[DFT-r2SCAN] SrRuVO6 [P3], T/K = 300: cubic anharmonic force as a percentage of the harmonic force at classical thermal displacements = 15, percent of heat-carrying phonon scattering due to four-phonon processes = 7, off-diagonal contribution to lattice thermal conductivity in percent = 7
[DFT-PBEsol] Cr4Zn2CAs [P-3m1]: a = 2.779 Å, lattice parameter c = 14.22 Å, ρ = 7.431 g cm⁻³, mean nearest-neighbour distance = 2.295 Å
[HSE06 with spin–orbit coupling] ordered CuIn0.5Ga0.5S2 [I-42m]: intrinsic σ/τ at 900 K = 0.0010 ×10¹⁸ per Ω m s
[DFT-r2SCAN] Ba5RhAg2 [C2/c]: bare plasma frequency ωpl = 1.45 eV, Fermi velocity vF (rms) = 2.10 ×10⁵ m/s, resistivity–mean free path product (ρλ) = 52.7 ×10⁻¹⁶ Ω m², ωp,min = 1.26 eV, ωp,max = 1.64 eV, resistivity–mean free path product along the best axis = 44.0 ×10⁻¹⁶ Ω m²
[HSE06+D3] Zn2TeSe [R3m]: magnetization M = 0.00 Bohr magnetons per atom
[r2SCAN+rVV10] Na2Y2B2TeO10 [P21/c]: compression modulus = 108 GPa
[HSE06 with spin–orbit coupling] La6ZnGe2S14 [P3], holes in the valence band: peak thermoelectric power factor per relaxation time at 300 K = 3.8 ×10¹⁰ W/(m K² s), peak thermoelectric power factor per relaxation time at 600 K = 9.9 ×10¹⁰ W/(m K² s)
[DFT-r2SCAN] Mg3CrH7 [Cmcm]: magnetization M = 0.09 Bohr magnetons per atom
[WC] PbBi2O6 [P-31m] (remark: doubtful: the gap is so narrow that the bands may be inverted): directionally averaged hole effective mass (harmonic mean) = 0.607 mₑ
[DFT-HSE06] L12 CrPt3, biaxial ε∥ = +0.75%, (001) plane: electronic DOS in a window of about ±0.2 eV centered on the Fermi energy = 0.795 states/eV per atom, spin polarization near the Fermi level = 34.60 %, largest on-site spin moment = 3.460 μ_B, strain energy = -2.902 meV atom⁻¹, average in-plane normal stress (+ tensile, − compressive) = 0.197 GPa [measured: unstrained CrPt3 (Pm-3m): ordered moment = 2.88 μB (for Cr, polarized neutron diffraction)]
[DFT-r2SCAN] Ca3CuIn3Sn2 [P-62m]: L* value = 82, CIELAB red-green coordinate a* = 2, colour coordinate b* = 5, CIELAB chroma = 5
[DFT-r2SCAN] Mg3Ru [Pmmn]: hyperbolic window width = 0.00 eV, absorptive part ε2 of the interband dielectric function averaged from 800 to 2500 nm = 38
[r2SCAN+U] NiMn2O6 [P-31m]: ρ = 5.16 g cm⁻³
[DFT-r2SCAN] La3Ga3Si [Imm2]: elastic constant C11 = 128 GPa, elastic constant C12 = 31.4 GPa, elastic constant C13 = 24.1 GPa, elastic constant C22 = 98.5 GPa, elastic constant C23 = 38.1 GPa, elastic constant C33 = 128 GPa
[DFT-r2SCAN] Ba3AlO4F [Pnma]: electron mass parallel to the c-axis = 0.81 mₑ, b-axis electron effective mass = 0.96 mₑ, electron effective mass along a = 1.1 mₑ
[vdW-DF-cx] CoCuF4 [Cmmm], (1,1) superlattice (remark: doubtful: it includes the strain energy of another functional's geometry): formation energy = -1.66 eV per atom
[r2SCAN+rVV10] Sc3In2Se6 [C2/m]: magnetization M = 0.00 Bohr magnetons per atom
[PET-MAD-S 1.6 (machine-learned potential)] Y3InN2 [P63/mmc] (remark: without LO-TO splitting): highest Γ-point phonon frequency = 511 cm⁻¹
[DFT-r2SCAN] potassium pentafluoroantimonate [Cmcm]: ρ = 3.62 g cm⁻³, E_hull (compound itself excluded from the hull) = -40 meV atom⁻¹, cohesive energy Ec = 3.91 eV per atom
[DFT-r2SCAN] diamond cubic elemental silicon, nearest-neighbor S_Si–N_i pair: (+1/0) level relative to the valence band maximum = 0.75 eV
[r2SCAN with spin–orbit coupling] NaInCr2O8·2H2O [C2/m], electron carriers: peak thermoelectric power factor per relaxation time at 300 K = 17 ×10¹⁰ W/(m K² s), peak thermoelectric power factor per relaxation time at 600 K = 19 ×10¹⁰ W/(m K² s), peak thermoelectric power factor per relaxation time at 900 K = 18 ×10¹⁰ W/(m K² s)
[DFT-r2SCAN] YAg2Zn3 [P6/mmm]: Y 4d partial density of states at the Fermi level per eV per Y atom = 1.20, Ag 4d partial density of states at the Fermi level per eV per Ag atom = 0.048, Zn 3d partial density of states at the Fermi level per eV per Zn atom = 0.008
[DFT-r2SCAN] Sc2CoPdGa4 [Amm2]: mean Bader atomic volume of scandium = 11.4 Å3, mean Bader atomic volume of cobalt = 16.2 Å3, mean Bader atomic volume of palladium = 20.7 Å3, mean Bader atomic volume of gallium = 17.3 Å3
[DFT-r2SCAN] Ba4PbZr3O12 [Im-3m]: mean net atomic charge of Ba from Bader analysis = 1.59 e, mean net atomic charge of Pb from Bader analysis = 2.17 e, mean net atomic charge of Zr from Bader analysis = 2.64 e, mean net atomic charge of O from Bader analysis = -1.37 e